Simulation summary

crystal & symmetry & method & result & observed \\
\hline
MnRbO2 & P-1 & r2SCAN+U shifted to the HSE06 gap & RI at 589 nm (vibration direction 26° from b) 1.74; index of refraction at 589 nm along a principal axis tilted 34° from a 1.91; refractive index (589 nm, 3° from c) 2.05 & - \\
alpha-molybdenum(IV) telluride & - & r2SCAN+rVV10 shifted to the HSE06 gap & n⊥c (λ = 589 nm) 5.35; n (E ∥ c, λ = 589 nm) 4.13 & refractive index = 4.84 (2H, at 1550 nm, in the basal plane, spectroscopic ellipsometry), refractive index = 3.3 (2H, at 1550 nm, along c, spectroscopic ellipsometry) \\
CuK5O2Se & P4/mmm & r2SCAN+rVV10 shifted to the HSE06 gap & n⊥c (λ = 589 nm) 1.80; n (E ∥ c, λ = 589 nm) 1.83 & - \\
AuRbCl2 & R-3m & r2SCAN+rVV10 shifted to the HSE06 gap & n⊥c (λ = 589 nm) 1.54; n (E ∥ c, λ = 589 nm) 1.71 & - \\
TiTl2Br2Cl4 & C2/m & r2SCAN+rVV10 shifted to the HSE06 gap & refractive index (589 nm, 11° from c) 2.36; refractive index along the b axis at 589 nm 2.36; index of refraction at 589 nm along a principal axis tilted 45° from a 2.37 & - \\
NpRb2CsF6 & C2/m & r2SCAN shifted to the HSE06 gap & refractive index along the b axis at 589 nm 1.47; refractive index at 589 nm approximately along c* 1.47; index of refraction at 589 nm along a principal axis tilted 8° from a 1.51 & - \\
C4H14CuK2N6O8 & P21/c & r2SCAN+rVV10 shifted to the HSE06 gap & index of refraction at 589 nm along a principal axis tilted 28° from a 1.47; refractive index (589 nm, 16° from c) 1.66; refractive index along the b axis at 589 nm 1.68 & - \\
MnMg2CaSe4 & I4/mmm & r2SCAN shifted to the HSE06 gap & n⊥c (λ = 589 nm) 2.69; n (E ∥ c, λ = 589 nm) 2.65 & - \\
Li4AsF & Cmc21 & r2SCAN shifted to the HSE06 gap & a-axis refractive index at 589 nm 2.44; refractive index along the b axis at 589 nm 2.51; n (E ∥ c, λ = 589 nm) 2.47 & - \\
Ca2ZnBiSb & Cmc21 & r2SCAN+rVV10 shifted to the HSE06 gap & a-axis refractive index at 589 nm 4.72; refractive index along the b axis at 589 nm 4.55; n (E ∥ c, λ = 589 nm) 4.20 & - \\
alpha-KErW & - & r2SCAN shifted to the HSE06 gap & refractive index (589 nm, 65° from c) 2.07; index of refraction at 589 nm along a principal axis tilted 24° from a 2.13; refractive index along the b axis at 589 nm 2.13 & - \\
Ta4FeNiO12 & Cmmm & r2SCAN+U shifted to the HSE06 gap & a-axis refractive index at 589 nm 2.28; refractive index along the b axis at 589 nm 2.32; n (E ∥ c, λ = 589 nm) 2.39 & - \\
C8H24Cl4N2Pb & Cmc21 & r2SCAN+rVV10 shifted to the HSE06 gap & a-axis refractive index at 589 nm 1.70; refractive index along the b axis at 589 nm 1.74; n (E ∥ c, λ = 589 nm) 1.74 & - \\
CrBr2F2 & Cmmm & r2SCAN+U+rVV10 shifted to the HSE06 gap & a-axis refractive index at 589 nm 1.70; refractive index along the b axis at 589 nm 2.28; n (E ∥ c, λ = 589 nm) 0.45 & - \\
AmK3F7 & Cm & r2SCAN shifted to the HSE06 gap & index of refraction at 589 nm along a principal axis tilted 11° from a 1.43; refractive index (589 nm, 25° from c) 1.45; refractive index along the b axis at 589 nm 1.46 & - \\
C6H9N5O4 & P-1 & r2SCAN+rVV10 shifted to the HSE06 gap & index of refraction at 589 nm along a principal axis tilted 54° from a 1.51; refractive index (589 nm, 35° from c) 1.68; index of refraction at 589 nm along a principal axis tilted 46° from a 1.89 & - \\
rubidium tetrabromoaurate(III) & P21/c & r2SCAN+rVV10 shifted to the HSE06 gap & refractive index (589 nm, 8° from c) 2.25; refractive index along the b axis at 589 nm 2.41; n (λ = 589 nm, E nearly ⊥ bc) 2.61 & RbAuBr4 (phase not stated): refractive index = 2.16 (at 589 nm, greatest principal value) \\
Pu3LiCs4O12 & Fmm2 & r2SCAN shifted to the HSE06 gap & a-axis refractive index at 589 nm 2.34; refractive index along the b axis at 589 nm 2.37; n (E ∥ c, λ = 589 nm) 2.30 & - \\
Pb3O2(SO4) & P21/m & r2SCAN+rVV10 shifted to the HSE06 gap & refractive index at 589 nm normal to the ab plane 2.09; a-axis refractive index at 589 nm 2.20; refractive index along the b axis at 589 nm 2.20 & - \\
ZrBa4Se6 & R-3c & r2SCAN+rVV10 shifted to the HSE06 gap & n⊥c (λ = 589 nm) 2.84; n (E ∥ c, λ = 589 nm) 2.81 & - \\
URb4S5 & I4/m & r2SCAN+rVV10 shifted to the HSE06 gap & n⊥c (λ = 589 nm) 2.20; n (E ∥ c, λ = 589 nm) 2.53 & - \\
Cs4Rb2SbAs & P-6m2 & r2SCAN+rVV10 shifted to the HSE06 gap & n⊥c (λ = 589 nm) 2.10; n (E ∥ c, λ = 589 nm) 3.32 & - \\
CrNiRbCl6 & P312 & r2SCAN+U+rVV10 shifted to the HSE06 gap & n⊥c (λ = 589 nm) 1.82; n (E ∥ c, λ = 589 nm) 1.78 & - \\
Ca8H2As4O & I4/mmm & r2SCAN shifted to the HSE06 gap & n⊥c (λ = 589 nm) 3.14; n (E ∥ c, λ = 589 nm) 2.95 & - \\